First-principles data

| Compound | Symmetry | Case | measured | Method | Remark | Result |
|---|---|---|---|---|---|---|
| ScCr2Si2 | I4/mmm, #139 | - | - | DFT (r2SCAN) | - | net magnetic moment μ 0.00 μB/atom |
| InBi/4H-SiC(000-1) metal-semiconductor junction | - | - | - | r2SCAN with HSE06 band edges | this method failed its lab check | Ec − EF at the interface 2.40 eV; EF − Ev at the interface 0.74 eV |
| Nb3MoMn8 | P1, #1 | - | - | DFT (r2SCAN) | - | Nb 4d orbital occupancy per atom 4.4; occupied Nb 4d band center relative to the Fermi level -1.99 eV; Mo 4d orbital occupancy per atom 5.4; occupied Mo 4d band center relative to the Fermi level -1.94 eV; Mn 3d orbital occupancy per atom 5.7; occupied Mn 3d band center relative to the Fermi level -2.79 eV |
| Mn3Si (trimanganese silicide) | Pmmn, #59 | - | - | DFT (r2SCAN) | - | slope of ln(magnetic moment) vs. ln(volume) 1.25; bulk modulus B 112 GPa |
| LiSr3SbO6 | R-3c, #167 | positive charge carriers (holes) | - | r2SCAN + spin-orbit coupling | - | Seebeck coefficient α for a doping density of 1e+18/cm³ at 900 K 829 μV/K; Seebeck coefficient α for a doping density of 1e+19/cm³ at 900 K 630 μV/K; Seebeck coefficient α for a doping density of 1e+20/cm³ at 900 K 432 μV/K; Seebeck coefficient α for a doping density of 1e+21/cm³ at 900 K 237 μV/K |
| Mo2Re2S3Te5 | P3m1, #156 | 2 GPa | - | r2SCAN+rVV10 | - | relative volume change -4.590 % |
| ScRh3Zn2 | P-3m1, #164 | - | - | DFT (r2SCAN) | - | stiffness coefficient c11 283 GPa; stiffness coefficient c12 129 GPa; stiffness coefficient c13 116 GPa; stiffness coefficient c33 305 GPa; stiffness coefficient c44 61.8 GPa; stiffness coefficient c14 -14.9 GPa |
| Ra2HgF6 | Immm, #71 | - | - | DFT (r2SCAN) | - | mh* along a 2.8 m0; hole mass along the b-axis 8.9 m0; effective mass of holes in the c direction 24 m0 |
| La4SeS3 | Cmmm | - | - | r2SCAN+rVV10 | - | ε2 at 3 eV excluding the intraband (Drude) term 2.5; ε2 at 5 eV excluding the intraband (Drude) term 4.6 |
| Tb6FeBi2 | P-62m, #189 | (10-10) surface plane | - | DFT (r2SCAN) | - | γ_surf 0.85 J/m² |
| LaSbS4 | Pc, #7 | - | - | hybrid DFT (HSE06) | - | ΔHf -1.06 eV per atom |
| Sr4ZnGa | P4/mmm, #123 | - | - | r2SCAN+rVV10 | - | net magnetic moment μ 0.09 μB/atom |
| Sr2CoWO6 (strontium cobalt tungstate) | Fm-3m, #225 | - | Sr2CoWO6 (P21/c): ordered moment = 2.35 μB (powder, for Co, 4 K, neutron diffraction) | HSEsol | - | maximum atom-resolved spin moment 2.722 μ_B |
| Cs2Rb2CaIn2As4 | Pccm, #49 | - | - | hybrid DFT (HSE06) | - | computed smallest direct gap 1.28 eV |
| BaSrV2O7 | C2, #5 | - | - | rev-vdW-DF2 | doubtful: the cell and its end members may not have kept one structure | ΔE_mix vs. C2/m Sr2V2O7 and C2/m Ba2V2O7 -1.287 meV per atom |
| ScAgSn | P-62m, #189 | electron transport | - | r2SCAN + spin-orbit coupling | The undoped crystal's own electrons and holes change the coefficient by 10 μV/K or more up to 10²¹ per cm³ at 300 K, up to 10²¹ at 600 K and up to 10²¹ at 900 K, and the second set's often at heavier doping and lower temperature too. Those values, of which some even have their sign reversed, hang on the overlap, and on giving electrons and holes the same relaxation time. r2SCAN can close a real gap. HSE06 gives these bands no gap | Seebeck coefficient α for a doping density of 1e+18/cm³ at 900 K 8 μV/K; Seebeck coefficient α for a doping density of 1e+19/cm³ at 900 K 7 μV/K; Seebeck coefficient α for a doping density of 1e+20/cm³ at 900 K 5 μV/K; Seebeck coefficient α for a doping density of 1e+21/cm³ at 900 K -11 μV/K |
| Tl3MoF7 | Cm, #8 | - | - | r2SCAN+U | - | avg. Bader vol. (Tl) 29.6 Å^3; avg. Bader vol. (Mo) 10.2 Å^3; avg. Bader vol. (F) 14.7 Å^3 |
| CrPt5P | P4/mmm, #123 | AFM, alternating (110) planes | - | DFT (LDA) | - | N(E) within ~0.4 eV of EF 0.779 states/eV per atom; maximum atom-resolved spin moment 2.871 μ_B |
| Cd5SeTe4 | I-4m2, #119 | - | Cd5SeTe4 (alloy, F-43m): band gap = 1.43 eV (photoluminescence) | DFT (LDA) | - | computed largest gap near EF 0.533 eV; computed energy gap between occupied and unoccupied states 0.533 eV |
| Sr16Rh8Ta7NbO48 | I4/m, #87 | (001) surface plane | - | DFT (r2SCAN) | - | γ_surf 1.41 J/m² |
| NiInF6 | P-1 | - | - | r2SCAN+U | - | average phonon frequency of the Ni atoms 328 cm-1; average phonon frequency of the In atoms 174 cm-1; average phonon frequency of the F atoms 308 cm-1 |
| Sr2Re6S11 | R-3c, #167 | - | - | r2SCAN shifted to the HSE06 gap | - | computed absorption threshold measured from the band-gap energy 0.15 eV; absorption threshold for vertical transitions at α = 10 μm⁻¹ 2.66 eV; α_dir(589 nm) 0.00 per μm; limiting efficiency of a 0.5-micrometre-thick solar cell based on the direct absorption spectrum 15.8 % |
| γ-indium monoselenide | - | strained +3% in shear between [1-100] and [0001] | - | r2SCAN+D3(BJ) | - | frequency of the lowest Γ-point optical mode (negative values denote imaginary frequencies) 39.48 cm-1 |
| Zr5In7Ga5Sn3 | F222 | - | - | DFT (r2SCAN) | - | volume 20.6 Å³ per atom |
| brookite titania | - | - | TiO2 (rutile, P42/mnm): highest zone-centre phonon = 826 cm⁻¹ (single crystal, B2g mode) | HSE06+D3 | - | highest Γ-point phonon frequency without LO–TO splitting (HSE06) 902 cm-1; HSE06-calculated scattering efficiency S of the strongest Raman band above 50 cm⁻¹ 996.1 10⁻⁹ per cm and steradian; area of the most intense Raman band as a percentage of the total spectral area (HSE06) 23 %; total Raman scattering efficiency above 50 cm⁻¹ (HSE06, LO modes excluded) 4286.0 10⁻⁹ per cm and steradian; frequency of the highest-intensity Raman-active mode at the HSE06 level 159 cm-1 |
| CrGa | R-3m | - | - | DFT (r2SCAN) | - | bulk modulus B 89 GPa |
| Lu3Ir7B2 | R-3m, #166 | - | - | DFT (r2SCAN) | - | elastic shear modulus 82 GPa; Young's modulus 220 GPa |
| La3Ni3Ir | Cmcm | 193Ir Mössbauer spectrum | - | DFT (r2SCAN) | - | Ir isomer shift relative to Ir metal 1.70 mm/s |
| ScHf3Ni12 | Im-3m, #229 | - | - | DFT (r2SCAN) | - | √⟨v_F²⟩ 4.58 10⁵ m/s; plasma energy along the a direction 3.15 eV; plasma frequency along the b axis 3.15 eV; unscreened plasma frequency along c 3.15 eV |
| Mn6GeSi | P4/mmm, #123 | - | - | DFT (r2SCAN) | - | principal component of the electric field gradient at the germanium site -1.19 ×10²¹ V/m²; (Vxx − Vyy)/Vzz at the Ge site 0.00; Ge quadrupolar coupling constant CQ (absolute value) 5.66 MHz; highest ν_NQR(Ge) 0.944 MHz; principal component of the electric field gradient at the silicon site -0.84 ×10²¹ V/m²; (Vxx − Vyy)/Vzz at the Si site 0.00 |
| K4B10O15(OH)4 | C2/c | N on O's site, site 8f at 0.17 0.49 0.03 | - | r2SCAN with HSE06 band edges | - | (0/-1) level relative to the valence band maximum 2.94 eV; (0/-1) level's depth below the conduction band minimum 4.07 eV |
| ZrPtIn | P-62c, #190 | - | - | DFT (r2SCAN) | - | unscreened free-electron (Drude) plasma energy 1.50 eV; lowest of the three principal unscreened plasma energies 0.98 eV; lowest volume plasmon energy Ep 13.48 eV; solar absorptivity of the opaque material 46 %; VLT (10 nm film) 17 %; spectral width of the hyperbolic regime 0.00 eV |